First-principles data

[r²SCAN] cubic Cs2KScF6 in Fm-3m, #225: incompressibility = 38 GPa
[r²SCAN] InO(OH) in P213: hull distance = 35 meV/atom, atomisation energy per atom = 4.14 eV atom⁻¹, density ρ = 6.44 g/cc [measured: InO(OH) (Pmn21): density 6.25 g/cm³ (X-ray density)]
[r2SCAN with HSE06 band edges] rhombohedral LiTbSe2 in R-3m, #166, Tb-on-Li antisite (Tb_Li), at the defect's most favorable μ limit (remark: further charges may be stable): formation energy with the Fermi level at midgap = -1.73 eV
[PBEsol] chalcopyrite MgSiN2 in I-42d, +1.2% biaxial strain in the (001) plane: m_e* = 0.42 m_0
[r2SCAN+U+rVV10] hexagonal Cs3V2Cl9 in P6_3/mmc, #194, evaluated at temperature T = 300 K: κ_L along a = 0.62 W/mK, lattice thermal conductivity along the b axis = 0.62 W/mK, κ_L along c = 0.54 W/mK
[G0W0@r2SCAN] MgCl2·2H2O in C2/m: smallest direct quasiparticle gap from G0W0 on top of r2SCAN = 8.96 eV, smallest vertical gap minus band gap by single-shot GW on r2SCAN orbitals = 0.00 eV
[r²SCAN] orthorhombic Ca2Au9Ga3 in C222, #21: electric field gradient V_zz at Ca = 0.32 ×10²¹ V/m², Ca-site field-gradient asymmetry parameter = 0.01, modulus of the calcium nuclear quadrupole coupling e²Qq/h = 0.318 MHz, maximum calcium nuclear quadrupole resonance (NQR) frequency = 0.068 MHz
[r2SCAN+rVV10 with HSE06 band edges] tetragonal BaS3 in P-42_1m, #113, F substitutional on S (F_S), site 4e, (x, y, z) = (0.18, 0.68, 0.48), μ limit with the lowest defect E_form: formation energy (charge +1, Fermi level at VBM) = 1.29 eV, formation energy (charge 0, Fermi level at VBM) = 1.42 eV, formation energy (charge -1, Fermi level at VBM) = 2.29 eV
[HSE06] Hf2CrPt in P4/mmm: density of states N(E) averaged over approximately E_F ± 0.2 eV = 0.566 states/eV per atom, spin polarization near E_F = -48.35 %, largest local magnetic moment (spin contribution) = 2.067 μ_B
[HSE12s] MgBeGe2As4 in I-4: average volume per atom = 22.1 Å³/atom
[r²SCAN] Sc5ZrPt6 in Immm: plasma frequency ω_p = 5.97 eV, Fermi-surface rms average of v_F = 6.14 ×10⁵ m/s, resistivity–mean free path product (ρλ) = 9.10 ×10⁻¹⁶ Ω m², smallest principal plasma frequency = 5.52 eV, maximum plasma energy ħω_p = 6.30 eV, resistivity × MFP along the best axis = 8.20 ×10⁻¹⁶ Ω m²
[r2SCAN shifted to the HSE06 gap + spin-orbit coupling] Rb5TlF6 in C2/m: long-wavelength refractive index = 1.54, high-frequency dielectric constant ε_∞ = 2.38, n(589 nm) = 1.56, long-wavelength refractive-index anisotropy = 0.000, birefringence at 589 nm = 0.000, V-number = 43
[r²SCAN] hexagonal YTaB4 in P6/mmm, #191, without spin polarization: density ρ = 8.39 g/cc, atomisation energy per atom = 6.93 eV atom⁻¹, total density of states (TDOS) at E_F = 0.148 per eV per atom
[r²SCAN] half-Heusler TiNiSn in F-43m, (110) surface, no spin: surface energy per unit area = 2.03 J/m2
[r²SCAN] γ-Au5Zn8: 5d-projected electron count per Au site in the occupied bands = 9.8, gold 5d band centre (filled states only, Fermi level at zero) = -5.28 eV, 3d-projected electron count per Zn site in the occupied bands = 10, zinc 3d band centre (filled states only, Fermi level at zero) = -7.87 eV
[r²SCAN] monoclinic KVO2(SO4)·3H2O in P2_1, #4, (001) slab, outermost layer OH, subsurface O, from the bulk band edges: valence band maximum below the vacuum level = 7.66 eV
[RPBE] monoclinic InSb2S4Cl in C2/m, #12 (remark: it relaxed far from the starting structure): calculated band-gap energy = 1.63 eV [measured: band gap 1.8 eV (UV-vis diffuse reflectance)]
[HSE06] rhombohedral Ga3Al2AsSb4 in R3m, #160: average volume per atom = 27.9 Å³/atom
[PBEsol+DMFT] trigonal Hf2VS4Se2 in P3m1, #156, using the Mo2VS4Se2 cell parameters: largest local d moment surviving at long times in the paramagnet = 0.531 μ_B, largest instantaneous d-shell moment m_inst = 1.862 μ_B, quasiparticle mass renormalization = 1.504
[r²SCAN] trigonal SrIrTeO6 in P-31c, #163: electron density-of-states effective mass = 12 m_0, electron effective density of states (Nc) at 300 K = 1e+21 per cm³, gap to the next-higher conduction band in the same spin channel = 1.90 eV, hole effective mass = 5.0 m_0, density-of-states mass m_d* for holes = 6.4 m_0, N_V (300 K) = 4.1e+20 per cm³
[r²SCAN] orthorhombic ScFe6Ga6 in Immm, #71: E_form = -0.28 eV atom⁻¹
[r²SCAN] NbWMo4 in Cmmm: ε_2 at 0.5 eV excluding the intraband (Drude) term = 39, ε_2 at 0.75 eV excluding the intraband (Drude) term = 22, ε_2 at 1 eV excluding the intraband (Drude) term = 26, ε_2 at 1.25 eV excluding the intraband (Drude) term = 31, ε_2 at 1.5 eV excluding the intraband (Drude) term = 32, ε_2 at 2 eV excluding the intraband (Drude) term = 26
[r2SCAN+U] rhombohedral Ba4Mn3ScO12 in R-3m, #166: modulus of elasticity in shear = 62.6 GPa, Young's modulus = 161 GPa, transverse contraction ratio = 0.29, density ρ = 5.94 g/cc, bulk modulus = 125 GPa, universal anisotropy factor A_U = 0.48
[r²SCAN] tetragonal LaRh2B2C in I4/mmm, #139: T_c assuming an effective Coulomb repulsion μ* of 0.10 = 0.00 K, T_c assuming an effective Coulomb repulsion μ* of 0.16 = 0.00 K